{"formula": "Ca2IrZnN", "sg": "P4/mmm", "xc": "r2SCAN meta-GGA", "absorption of a small sphere in water (400 to 700 nm) [μm²/μm³]": 19, "absorption of a small sphere in water (700 to 1350 nm) [μm²/μm³]": 8.6}
{"formula": "Sr6Ga5N", "sg": "R-3c", "xc": "r2SCAN meta-GGA", "plasma frequency [eV]": 1.80, "rms Fermi velocity [×10⁵ m/s]": 2.40, "resistivity times mean free path [×10⁻¹⁶ Ω m²]": 40.9, "lowest plasma frequency [eV]": 1.64, "highest plasma frequency [eV]": 2.09, "resistivity times mean free path along best axis [×10⁻¹⁶ Ω m²]": 32.9}
{"formula": "non-crystalline Hf0.82Y0.1La0.08O1.91", "xc": "r2SCAN+rVV10", "remark": "a learned potential made the glass", "mean Born charge (Hf) [e]": 4.95, "mean Born charge (La) [e]": 4.32, "mean Born charge (O) [e]": -2.51, "mean Born charge (Y) [e]": 3.90}
{"formula": "Ho3Os", "sg": "Pnma", "xc": "r2SCAN meta-GGA", "states at Fermi level with spin-orbit coupling [per eV per atom]": 0.62}
{"formula": "Na3Cr2ZrS6", "sg": "C2/m", "xc": "r2SCAN meta-GGA", "mean Bader basin volume (Na) [Å³]": 8.9, "mean Bader basin volume (Cr) [Å³]": 10.5, "mean Bader basin volume (Zr) [Å³]": 12.4, "mean Bader basin volume (S) [Å³]": 28.0}
{"formula": "monoclinic arsenic telluride", "xc": "vdW-DF2", "elastic constant C11 [GPa]": 23.6, "elastic constant C12 [GPa]": 7.1, "elastic constant C13 [GPa]": 6.7}
{"formula": "Mo2O2(PO4)(P2O7)", "sg": "Cc", "xc": "r2SCAN+U", "electrons per atom (filled shells, Mo 4d)": 3.4, "band centre from the valence band top (filled shells, Mo 4d) [eV]": -4.96, "electrons per atom (filled shells, P 3p)": 1.0, "band centre from the valence band top (filled shells, P 3p) [eV]": -6.27, "electrons per atom (filled shells, O 2p)": 4.9, "band centre from the valence band top (filled shells, O 2p) [eV]": -3.87}
{"formula": "LaS2", "sg": "Pnma", "xc": "r2SCAN + SOC", "remark": "The undoped crystal's own electrons and holes change the coefficient by 10 μV/K or more up to 10¹⁸ per cm³ at 900 K, and the second set's often at heavier doping and lower temperature too. Those values hang on the gap, and on giving electrons and holes the same relaxation time. r2SCAN usually makes a gap too narrow. HSE06 gives these bands a gap of 1.30 eV", "undoped conductivity over relaxation time (600 K) [×10¹⁸ per Ω m s]": 0.00099, "undoped conductivity over relaxation time (900 K) [×10¹⁸ per Ω m s]": 0.032}
{"formula": "BaCu", "sg": "P63/mmc", "xc": "r2SCAN+rVV10", "formation energy [eV/atom]": -0.02}
{"formula": "TmCoC2", "sg": "Amm2", "xc": "r2SCAN meta-GGA", "plasma frequency [eV]": 2.35, "rms Fermi velocity [×10⁵ m/s]": 2.58, "resistivity times mean free path [×10⁻¹⁶ Ω m²]": 24.7, "lowest plasma frequency [eV]": 2.07, "highest plasma frequency [eV]": 2.73, "resistivity times mean free path along best axis [×10⁻¹⁶ Ω m²]": 17.5}
{"formula": "C9H13NO5", "sg": "P-1", "xc": "r2SCAN+rVV10 shifted to the HSE06 gap", "onset of direct absorption at 1 per μm [eV]": 4.52, "calculated onset above band gap [eV]": 0.12, "onset of direct absorption at 10 per μm [eV]": 4.56, "direct absorption at 589 nm [per μm]": 0.00, "efficiency of an ideal solar cell 0.5 μm thick by direct absorption [%]": 0.0}
{"formula": "La2MgAlO6", "sg": "R-3", "xc": "r2SCAN meta-GGA", "unscreened plasma energy of free electrons [eV]": 1.71, "least unscreened plasma energy over polarisations [eV]": 1.34, "lowest plasmon [eV]": 1.80, "width of clear window above plasmon [eV]": 3.70, "sunlight absorbed by an opaque piece [%]": 76, "daylight through a 10 nm film [%]": 95}
{"formula": "Li3HF2", "sg": "P3m1", "xc": "r2SCAN meta-GGA", "energy above hull [meV/atom]": 53, "cohesive energy [eV/atom]": 3.69, "density [g/cm³]": 1.66}
{"formula": "BaPtZn2Si", "sg": "I4mm", "xc": "DFT (PBEsol)", "phonon-limited resistivity at 300 K [μΩ cm]": 24.5}
{"formula": "Zr5Pb3Se", "sg": "P63/mcm", "xc": "r2SCAN meta-GGA", "shear modulus [GPa]": 63.6, "Young's modulus [GPa]": 160, "Poisson ratio": 0.26, "density [g/cm³]": 9.55, "hydrostatic bulk modulus [GPa]": 109, "universal anisotropy index": 0.07}
{"formula": "AgCoSe2", "sg": "R3m", "xc": "r2SCAN meta-GGA", "mean electron effective mass [m_e]": 0.35}
{"formula": "ordered LiMg0.5Cd0.5P", "sg": "P-4m2", "xc": "HSE06 hybrid DFT", "calculated least direct gap [eV]": 2.22, "calculated band gap with spin-orbit coupling [eV]": 2.03}
{"formula": "Sc4Bi2PSe", "sg": "P2/m", "xc": "r2SCAN meta-GGA", "remark": "metallic, and in good metals electrons carry most of the heat", "bulk over shear modulus": 1.67, "longitudinal sound speed [km/s]": 4.67, "transverse sound speed [km/s]": 2.70, "mean sound speed [km/s]": 2.99, "Debye temperature [K]": 313, "minimum lattice thermal conductivity [W/(m K)]": 0.69}
{"formula": "CaCuZnGa2", "sg": "I-4m2", "xc": "r2SCAN meta-GGA", "width of hyperbolic range [eV]": 0.00, "mean interband ε2 from 800 to 2500 nm": 20}
{"formula": "6H-Ba3ZnRu2O9", "experiment": "Debye temperature = 390 K (polycrystal, calorimetric, heat capacity)", "xc": "r2SCAN meta-GGA", "bulk over shear modulus": 2.29, "longitudinal sound speed [km/s]": 5.36, "transverse sound speed [km/s]": 2.82, "mean sound speed [km/s]": 3.15, "Debye temperature [K]": 392, "minimum lattice thermal conductivity [W/(m K)]": 1.1}
{"formula": "Mg2Ti3O8", "sg": "P63mc", "xc": "r2SCAN meta-GGA", "mean electron effective mass [m_e]": 2.90}
{"formula": "Si (silicon)", "case": "Te_Si-Te_Si associate", "xc": "HSE06 hybrid DFT", "remark": "shallow levels aren't counted", "highest stable charge [e]": 2, "lowest stable charge [e]": 0}
{"formula": "Bi4SeS5", "sg": "C2/m", "xc": "r2SCAN + SOC", "remark": "The undoped crystal's own electrons and holes change the coefficient by 10 μV/K or more up to 10¹⁸ per cm³ at 300 K, up to 10²⁰ at 600 K and up to 10²⁰ at 900 K, and the second set's often at heavier doping and lower temperature too. Those values, of which some even have their sign reversed, hang on the gap, and on giving electrons and holes the same relaxation time. r2SCAN usually makes a gap too narrow. HSE06 gives these bands a gap of 0.44 eV", "undoped Seebeck coefficient (best conducting, 300 K) [μV/K]": -378, "undoped Seebeck coefficient (best conducting, 600 K) [μV/K]": -216, "undoped Seebeck coefficient (best conducting, 900 K) [μV/K]": -163, "undoped Seebeck coefficient (second, 300 K) [μV/K]": -382, "undoped Seebeck coefficient (second, 600 K) [μV/K]": -252, "undoped Seebeck coefficient (second, 900 K) [μV/K]": -206}
{"formula": "MnFe4Si3", "sg": "Amm2", "xc": "HSE06 hybrid DFT", "calculated band gap [eV]": 0.00}
{"formula": "ZrRuGa2", "sg": "P21/m", "xc": "r2SCAN meta-GGA", "mean interband ε2 from 800 to 2500 nm": 34}
{"formula": "VMoIrSi", "sg": "F-43m", "xc": "r2SCAN meta-GGA", "formation energy [eV/atom]": -0.51}
{"formula": "Rb3MgBr5", "sg": "I4/mcm", "xc": "r2SCAN+rVV10", "volume [Å³/atom]": 34.5}
{"formula": "VRuBi", "sg": "P4/nmm", "xc": "r2SCAN+rVV10", "quadrupole coupling size (Ru) [MHz]": 64.8, "highest NQR line (Ru) [MHz]": 19.4, "field gradient Vzz (Bi) [×10²¹ V/m²]": -32.7, "field gradient's asymmetry (Bi)": 0.00, "quadrupole coupling size (Bi) [MHz]": 333, "highest NQR line (Bi) [MHz]": 55.5}
{"formula": "ZrS (zirconium monosulfide)", "sg": "I41md", "case": "(101) facet, S termination above Zr, from the bulk band edges", "xc": "HSE06 hybrid DFT", "surface electron affinity [eV]": 3.68}
{"formula": "Rb3WO3F3", "sg": "R3", "xc": "HISS", "bulk modulus [GPa]": 33}
{"formula": "Ni0.5Mg0.5TiO3", "sg": "R-3", "case": "randomly mixed alloy", "xc": "r2SCAN+U", "formation energy [eV/atom]": -2.87}
{"formula": "YB12/AlGaN2(10-10) interface", "xc": "r2SCAN with HSE06 band edges", "remark": "this method failed its lab check", "electron barrier [eV]": 1.66, "hole barrier [eV]": 2.52}